First-principles data

With r²SCAN+rVV10, harmonic, at constant volume, we obtain for half-Heusler PdYSb a harmonic heat capacity CV at 298 K (r2SCAN) of 72.0 J/(mol K).

With PET-OMAD-S (machine-learned potential), we obtain for HgCdTe2 in P3m1, trigonal a softest optical mode frequency at q = 0 (negative if unstable) of 19.45 cm⁻¹, a linear CTE α_avg (300 K) of 8.145 ppm/K, an in-plane (⊥ c) coefficient of linear thermal expansion at 300 K of 3.267 ppm/K, a linear thermal expansivity along c at 300 K of 17.90 ppm/K, a mode-averaged Grüneisen parameter at T = 300 K of 0.821 and a Cp at 300 K of 98.32 J/(mol K).

When ScB2 (P6/mmm) is measured, the linear thermal expansion coefficient is 7.1 10⁻⁶/K (293 to 873 K, average over directions) and the linear thermal expansion coefficient is 7.6 10⁻⁶/K (AlB2 type, along c, 293 to 873 K, X-ray diffraction). Calculations on AlB2-type ScB2 in P6/mmm, hexagonal with PET-OMAD-S (machine-learned potential) yield a softest optical mode frequency at q = 0 (negative if unstable) of 414.0 cm⁻¹, a linear CTE α_avg (300 K) of 5.590 ppm/K, an in-plane (⊥ c) coefficient of linear thermal expansion at 300 K of 1.681 ppm/K, a linear thermal expansivity along c at 300 K of 13.41 ppm/K, a mode-averaged Grüneisen parameter at T = 300 K of 1.063 and a Cp at 300 K of 49.50 J/(mol K).

Calculations on NiH in Fm-3m with PET-OMat, quasi-harmonic to first order, at constant pressure (on a structure that the potential relaxed and DFT didn't) yield a Cp at 300 K (MLIP) of 39.4 J/(mol K).

Calculations on Ga3Ta in I4/mmm, tetragonal with PBEsol yield a softest optical mode frequency at q = 0 (negative if unstable) of 84.79 cm⁻¹, a linear CTE α_avg (300 K) of 11.52 ppm/K, an in-plane (⊥ c) coefficient of linear thermal expansion at 300 K of 11.19 ppm/K, a linear thermal expansivity along c at 300 K of 12.19 ppm/K, a mode-averaged Grüneisen parameter at T = 300 K of 1.906 and a Cp at 300 K of 97.40 J/(mol K).

Calculations on BeVO6P in P1, triclinic with a learned potential, harmonic, at constant volume, on a structure that the potential relaxed and DFT didn't yield a MLIP harmonic CV(298 K) of 138.6 J/(mol K).

With PBEsol, harmonic, we obtain for monoclinic SnCsCl3 an upper bound over lower bound of the lowest phononic bandgap from DFT-PBEsol (taken as 1 without a gap) of 1.04, a PBEsol zero-point energy of 18.8 meV per atom, a vibrational contribution to the entropy at T = 298 K from DFT-PBEsol of 245.0 J/(mol K) and a harmonic Cv(298 K) from PBEsol of 121.5 J/(mol K).

Calculations on PtCaGe in I4_1md, tetragonal with PBEsol, harmonic, at constant volume yield a harmonic Cv(298 K) from PBEsol of 71.4 J/(mol K).

Calculations on In2RhZr2Li in P4/mmm, tetragonal with a learned potential, harmonic, on a structure that the potential relaxed and DFT didn't yield an upper edge divided by lower edge of the lowest-frequency gap in the phonon spectrum computed with a machine-learning force field (1 without a gap) of 1.64, a zero-point vibrational energy (ZPVE) from a machine-learning interatomic potential of 29.3 meV per atom and a S_vib (298 K, MLIP) of 220.8 J/(mol K).

Calculations on cubic SnCs2Br6 with PBEsol, harmonic yield an upper bound over lower bound of the lowest phononic bandgap from DFT-PBEsol (taken as 1 without a gap) of 1.29, a PBEsol zero-point energy of 16.1 meV per atom, a vibrational contribution to the entropy at T = 298 K from DFT-PBEsol of 470.7 J/(mol K) and a harmonic Cv(298 K) from PBEsol of 219.6 J/(mol K).

Calculations on CuNd2CsSe4 in Cmcm, orthorhombic with PBEsol, harmonic yield a vibrational contribution to the entropy at T = 298 K from DFT-PBEsol of 340.0 J/(mol K), a PBEsol frequency of the softest cell-doubling mode (negative values denote imaginary modes) of 20 cm⁻¹, a PBEsol maximum zone-center phonon frequency without the nonanalytic term of 201 cm⁻¹, a ⟨ωph⟩ from PBEsol of 115 cm⁻¹, a PBEsol zero-point energy of 21.4 meV per atom and an upper bound over lower bound of the lowest phononic bandgap from DFT-PBEsol (taken as 1 without a gap) of 1.

Calculations on Ni2NaTeO6 in C2, monoclinic (element: Ni) with a learned potential, harmonic, on a structure that the potential relaxed and DFT didn't yield an upper edge divided by lower edge of the lowest-frequency gap in the phonon spectrum computed with a machine-learning force field (1 without a gap) of 1.01, a zero-point vibrational energy (ZPVE) from a machine-learning interatomic potential of 71.7 meV per atom, a S_vib (298 K, MLIP) of 173 J/(mol K), an average vibrational frequency of Ni from a machine-learning potential of 277 cm⁻¹ and a MLIP-predicted per-axis RMS thermal displacement of Ni atoms at 298 K of 0.074 Å.

Calculations on Pd2TbP2 in I4/mmm, tetragonal with PBEsol, harmonic yield an upper bound over lower bound of the lowest phononic bandgap from DFT-PBEsol (taken as 1 without a gap) of 1.17, a PBEsol zero-point energy of 32.8 meV per atom and a vibrational contribution to the entropy at T = 298 K from DFT-PBEsol of 174.0 J/(mol K).

Calculations on NbTi3CN3 in R3m, rhombohedral with PBEsol, quasi-harmonic to first order, at constant pressure yield a heat capacity at constant pressure at 300 K by PBEsol of 152.0 J/(mol K).

Calculations on Pd2YGe2 in I4/mmm, tetragonal (element: Ge) with PBEsol, harmonic yield an upper bound over lower bound of the lowest phononic bandgap from DFT-PBEsol (taken as 1 without a gap) of 1.08, a PBEsol zero-point energy of 26.7 meV per atom, a vibrational contribution to the entropy at T = 298 K from DFT-PBEsol of 187.5 J/(mol K), a Ge-projected mean phonon frequency from PBEsol of 179 cm⁻¹, a Ge-sublattice mean force constant with the PBEsol functional of 157 N/m and a DFT-PBEsol per-axis ⟨u²⟩^(1/2) of Ge at T = 0 K of 0.0414 Å.

Calculations on LaKO2 in R-3m, rhombohedral with PET-OMAD-S (machine-learned potential) yield a softest optical mode frequency at q = 0 (negative if unstable) of 106.4 cm⁻¹, a linear CTE α_avg (300 K) of 12.39 ppm/K, an in-plane (⊥ c) coefficient of linear thermal expansion at 300 K of 13.97 ppm/K, a linear thermal expansivity along c at 300 K of 9.230 ppm/K, a mode-averaged Grüneisen parameter at T = 300 K of 1.717 and a Cp at 300 K of 93.00 J/(mol K).

Calculations on InNaTe2 in I4/mcm, tetragonal (element: Na) with PBEsol, harmonic, at constant volume yield a harmonic Cv(298 K) from PBEsol of 97.6 J/(mol K).

In the lab, LaP (Fm-3m) at ambient pressure shows a heat capacity of 44.36 J/(mol K) (single crystal, 300 K, relaxation calorimetry). Calculations on NaCl-type LaP (at a pressure of 4 GPa) with PBEsol yield a linear CTE α_avg (300 K) of 6.904 ppm/K, a mode-averaged Grüneisen parameter at T = 300 K of 1.261, a Cp at 300 K of 47.26 J/(mol K) and an absolute entropy at 298.15 K of 64.22 J/(mol K).

With PBEsol, quasi-harmonic to first order, at constant pressure, with the electrons' part, if any, we obtain for skutterudite Os4CeP12 a heat capacity at constant pressure at 300 K by PBEsol of 362 J/(mol K).

As measured, PbS (NaCl type, Fm-3m) has a heat capacity of 47.8 J/(mol K) (300 K). With a learned potential, harmonic, at constant volume, on a structure that the potential relaxed and DFT didn't, we obtain for PbS in P2_13, cubic a MLIP harmonic CV(298 K) of 47.8 J/(mol K).

Calculations on antifluorite K2Se with PET-OMAD-S (machine-learned potential) yield a linear CTE α_avg (300 K) of 30.00 ppm/K, a mode-averaged Grüneisen parameter at T = 300 K of 1.377, a Cp at 300 K of 76.05 J/(mol K) and an absolute entropy at 298.15 K of 135.69 J/(mol K).

With PET-OMAD-S (machine-learned potential), we obtain for GaBP2 in P3m1 a softest optical mode frequency at q = 0 (negative if unstable) of 110.0 cm⁻¹, a linear CTE α_avg (300 K) of 2.175 ppm/K, an in-plane (⊥ c) coefficient of linear thermal expansion at 300 K of -1.038 ppm/K, a linear thermal expansivity along c at 300 K of 8.601 ppm/K, a mode-averaged Grüneisen parameter at T = 300 K of 0.334 and a Cp at 300 K of 77.40 J/(mol K).

With PBEsol, harmonic, we obtain for CsOH·2H2O in P4mm an upper bound over lower bound of the lowest phononic bandgap from DFT-PBEsol (taken as 1 without a gap) of 1.2, a PBEsol zero-point energy of 187.9 meV per atom, a vibrational contribution to the entropy at T = 298 K from DFT-PBEsol of 161.1 J/(mol K) and a harmonic Cv(298 K) from PBEsol of 117.9 J/(mol K).

In the lab, V2O5 (Pmmn) shows a heat capacity of 128 J/(mol K) (298 K). Calculations on V2O5 in P2_1/m, monoclinic with r²SCAN+rVV10, harmonic, at constant volume yield a harmonic heat capacity CV at 298 K (r2SCAN) of 123.9 J/(mol K).

With a learned potential, harmonic, at constant volume, on a structure that the potential relaxed and DFT didn't, we obtain for Nb3SnH2 in P42/mmc (element: H) a MLIP harmonic CV(298 K) of 98.4 J/(mol K).

With PBEsol, we obtain for AuCu3-type Pd3Sc a softest optical mode frequency at q = 0 (negative if unstable) of 140.1 cm⁻¹, a linear CTE α_avg (300 K) of 11.14 ppm/K, a mode-averaged Grüneisen parameter at T = 300 K of 2.155, a Cp at 300 K of 98.80 J/(mol K) and an absolute entropy at 298.15 K of 138.72 J/(mol K).

In the lab, Al3Ta (I4/mmm) shows a linear thermal expansion coefficient of 11.7 10⁻⁶/K. With PBEsol, we obtain for D022 Al3Ta in I4/mmm, tetragonal a softest optical mode frequency at q = 0 (negative if unstable) of 162.7 cm⁻¹, a linear CTE α_avg (300 K) of 8.770 ppm/K, an in-plane (⊥ c) coefficient of linear thermal expansion at 300 K of 8.380 ppm/K, a linear thermal expansivity along c at 300 K of 9.550 ppm/K, a mode-averaged Grüneisen parameter at T = 300 K of 1.560 and a Cp at 300 K of 89.28 J/(mol K).

Calculations on CdMg2F6 in P-31m, trigonal with a learned potential, quasi-harmonic to first order, at constant pressure, on a structure that the potential relaxed and DFT didn't yield a Cp at 300 K (MLIP) of 187.2 J/(mol K).

Calculations on InAlSb2 in P-4m2, tetragonal with PBEsol yield a linear CTE α_avg (300 K) of 4.569 ppm/K, a mode-averaged Grüneisen parameter at T = 300 K of 0.538, a Cp at 300 K of 94.28 J/(mol K) and an absolute entropy at 298.15 K of 155.12 J/(mol K).

Calculations on KCu4P2 in R-3m with a learned potential, quasi-harmonic to first order, at constant pressure, on a structure that the potential relaxed and DFT didn't yield a Cp at 300 K (MLIP) of 168.7 J/(mol K).

Experiment gives InSb (F-43m) a linear thermal expansion coefficient of 5.04 10⁻⁶/K (I, single crystal, 300 K), a Grüneisen parameter of 0.8, a heat capacity of 49.1 J/(mol K) (zincblende, 273 K) and a standard entropy of 86.2 J/(mol K) (zincblende, 298 K). Calculations on zinc blende InSb with PET-OMAD-S (machine-learned potential) yield a linear CTE α_avg (300 K) of 0.533 ppm/K, a mode-averaged Grüneisen parameter at T = 300 K of 0.064, a Cp at 300 K of 48.34 J/(mol K) and an absolute entropy at 298.15 K of 87.58 J/(mol K).

With PET-OMAD, quasi-harmonic to first order, at constant pressure (on a structure that the potential relaxed and DFT didn't), we obtain for Cu2CaSi2 in I4/mmm, tetragonal a Cp at 300 K (MLIP) of 116.0 J/(mol K).